With DFT-PBEsol, we obtain for YSi2TaO8 [I-4, #82] a c13 of 147.4 GPa, a c33 of 314.3 GPa, a c44 of 84.71 GPa, a Poisson's ratio (Voigt–Reuss–Hill average) of 0.305, a longitudinal sound speed in the polycrystalline material of 7.636 km s⁻¹ and a transverse sound velocity vt of the polycrystalline aggregate of 4.044 km s⁻¹.
Calculations on GdNp2O2Se3 [I4/mmm] with DFT-r2SCAN yield a magnitude of the Gd spin magnetic moment with spin-orbit coupling of 6.95 Bohr magnetons and a magnitude of the Np spin magnetic moment with spin-orbit coupling of 2.85 Bohr magnetons.
With r²SCAN+rVV10, we obtain for TiN(100)/AgGaSe2(101) (remark: this method failed a lab check: work of separation) a work of separation of 0.783 J m-2.
With HSE06+D3, we obtain for silver(I) nitrate [Pbca, #61] a highest zone-centre vibrational wavenumber from HSE06, excluding the LO shift of 1513 cm⁻¹, a HSE06-calculated ratio of the strongest infrared line's strength to the summed strength of all lines of 35 %, an IR intensity of the strongest mode (HSE06) of 795 km/mol per formula unit, a total IR intensity per unit volume (HSE06) of 35.00 km/mol per Å³ and a HSE06 frequency of the most intense IR mode of 1422 cm⁻¹.
With DFT-r2SCAN, we obtain for a neutral Ca-site vacancy (V_Ca) in pyrochlore calcium pyroantimonate (44-atom cell, μi = μi(pure element)) an energy of formation of 9.2 eV.
With DFT-r2SCAN, we obtain for CaAl4O7 [C2/c] (at 600 K) a wavenumber below which vibrational modes carry 50% of the heat current of 87 cm⁻¹ and a wavenumber below which vibrational modes carry 90% of the heat current of 352 cm⁻¹.
Calculations on Sr2Cr2F10·H2O [Cmce, #64] with r²SCAN+U yield an effective mass of electrons of 2.10 m_0.
Calculations on PtCr [P4/mmm, #123] with RPA@PBEsol (remark: doubtful: it includes the strain energy of another functional's geometry) yield a formation energy per atom of -0.2 eV atom⁻¹.
Calculations on PbK2CsCl5 [Immm, #71] with r²SCAN+rVV10 yield an effective mass of electrons of 0.36 m_0.
With DFT-r2SCAN, we obtain for Al3Y9N2 [P-3m1, #164] a ρλ product along the least favorable axis of 29.9 ×10⁻¹⁶ Ω m² and a current spin polarization of 1 %.
With DFT-r2SCAN, we obtain for NaPd3 [Pm-3m] a calculated density of 9.09 g/cm3, a crystal binding energy relative to isolated atoms of 3.36 eV atom⁻¹ and a total density of states (TDOS) at EF of 0.97 per eV per atom.
Calculations on gadolinium ditelluride [P4/nmm, #129] with r²SCAN+rVV10 yield a magnetic moment of 0.0 μ_B/atom.
With DFT-r2SCAN, we obtain for V2TaN [C2/m, #12] an abs. cross section per particle volume (small sphere in water, 400–700 nm) of 11 μm²/μm³ and an abs. cross section per particle volume (small sphere in water, 700–1350 nm) of 4.1 μm²/μm³.
With r²SCAN+rVV10, we obtain for CH3EuO7S [P4_3, #78] a shear modulus G of 30.4 GPa, an elastic modulus of 78.3 GPa, a Poisson's coefficient ν of 0.29, a calculated density of 3.78 g/cm3, a bulk modulus of elasticity of 61.5 GPa and an AU of 0.40.
With DFT-HSE06, we obtain for interstitial Si in GeSiO4 [P3121] (remark: further charges may be stable) an ε(4+/2+) − Ev of 0.95 eV, an Ec − ε(4+/2+) of 5.56 eV, an ε(+/2-) − Ev of 5.42 eV and an Ec − ε(+/2-) of 1.09 eV.
Calculations on Cr3BO6 [Pnma, #62] (calculated at 600 K) with r²SCAN+U yield a phonon thermal conductivity of 15 W/mK, an isotopically pure κph of 15 W/mK, a phonon thermal conductivity for a grain size of 100 nm of 9.2 W/mK, a phonon thermal diffusivity of 3.8 mm²/s, a ρc_v of 3.94 MJ/(m³ K) and an anharmonic phonon line width in % of frequency (heat-capacity-weighted average) of 1.4.
Calculations on C4H8AgNO2S [P2_12_12_1, #19] with r²SCAN+rVV10 yield a calculated minimum direct band gap of 3.82 eV.
In experiments on Y2O3 (Ia-3), the thermal conductivity is 12.72 W/(m K) (300 K). Calculations on cubic Y2O3 [Ia-3] (temperature: 300) with DFT-r2SCAN yield a lattice thermal conductivity along the c axis at 300 K (BTE, r2SCAN) of 13.30 W/mK.
Calculations on AlY3As4 [R3m, #160] with WC yield a mh* (harmonic average over directions) of 1.423 m_0.
Calculations on holes in the valence band of TiSc2Ag2S6 [P-31m, #162] with HSE06 + SOC yield a thermoelectric power at 600 K and a carrier density of 1e+18 cm⁻³ of 614 μV/K, a thermoelectric power at 600 K and a carrier density of 1e+19 cm⁻³ of 419 μV/K, a thermoelectric power at 600 K and a carrier density of 1e+20 cm⁻³ of 247 μV/K and a thermoelectric power at 600 K and a carrier density of 1e+21 cm⁻³ of 111 μV/K.
With r²SCAN+rVV10, we obtain for SnCa2Te3 [Immm, #71] (calculated at 300 K) a cubic force at classical thermal amplitudes (% of harmonic) of 23, a percent 4-phonon contribution to τ⁻¹ of heat-carrying phonons of 24 and a coherences' conductivity κC as a percentage of total lattice thermal conductivity of 8.
Calculations on Pb substituting for Ga in Co3GaAl3 [R-3m] (1 in 4) with DFT-HSE06 (remark: doubtful: it includes the strain energy of another functional's geometry) yield an energy of substitution of 2.0 eV.
With r²SCAN+rVV10, we obtain for cubic lead zirconium oxide an effective mass of electrons of 0.28 m_0.
Calculations on the AgAlS2(110)/Si(110) heterojunction, coincidence cell 2 with DFT-HSE06 (remark: this method missed its lab check) yield a barrier height for holes going from AgAlS2 to Si of -1.62 eV and a barrier height for electrons going from Si to AgAlS2 of 0.44 eV.
With DFT-r2SCAN, we obtain for RaTcO3 [P63/mmc] an energy offset ΔE to the next same-spin valence band of 0.00 eV.
Calculations on LiYSc4S8 [R3m] with DFT-r2SCAN yield a valence-band separation Ev1 − Ev2 of 0.00 eV.
With r²SCAN+rVV10, we obtain for In3BiTe4 [Immm, #71] an interband part of Im ε(ω) at a photon energy of 3 eV of 15 and an interband part of Im ε(ω) at a photon energy of 5 eV of 4.7.
Calculations on AlAs3S5Cl4 [P2_1/m, #11] with r²SCAN+rVV10 shifted to the HSE06 gap yield a long-wavelength limit of the optical refractive index n∞ of 2.15, an optical dielectric constant of 4.61, a RI at 589 nm of 2.24, an optical birefringence (λ → ∞) of 0.142, an optical birefringence at 589 nm of 0.165 and a reciprocal dispersive power of 15.
Calculations on a configurationally random alloy of Sn0.741Hf0.259Se2 [P-3m1, #164] with r²SCAN+rVV10 yield a mixing energy of 34.4 meV/atom, an interaction parameter of mixing Ω_mix of 0.537 eV per shared site, a calculated density of 6.16 g/cm3 and a volume in excess of the Vegard's law prediction of 0.9 %.
Calculations on Cu2Ca2Si3 [Cmcm, #63] with DFT-r2SCAN yield an elastic stiffness constant C44 of 53.2 GPa, an elastic stiffness constant C55 of 61.3 GPa and an elastic stiffness constant C66 of 49.8 GPa.
With DFT-HSE06, we obtain for PtMoTa2 [P4/mmm, #123] a formation energy per atom of -0.5 eV atom⁻¹.
With DFT-r2SCAN, we obtain for GaLiAs2O7 [C2, #5] a Vzz(Li) of 0.196 ×10²¹ V/m², an EFG asymmetry (Li) of 0.71, an absolute value of the nuclear quadrupole coupling constant of lithium of 0.189 MHz, a highest zero-field quadrupole resonance frequency of the Li nuclei of 0.102 MHz, a Vzz(Ga) of 1.59 ×10²¹ V/m² and an EFG asymmetry (Ga) of 0.16.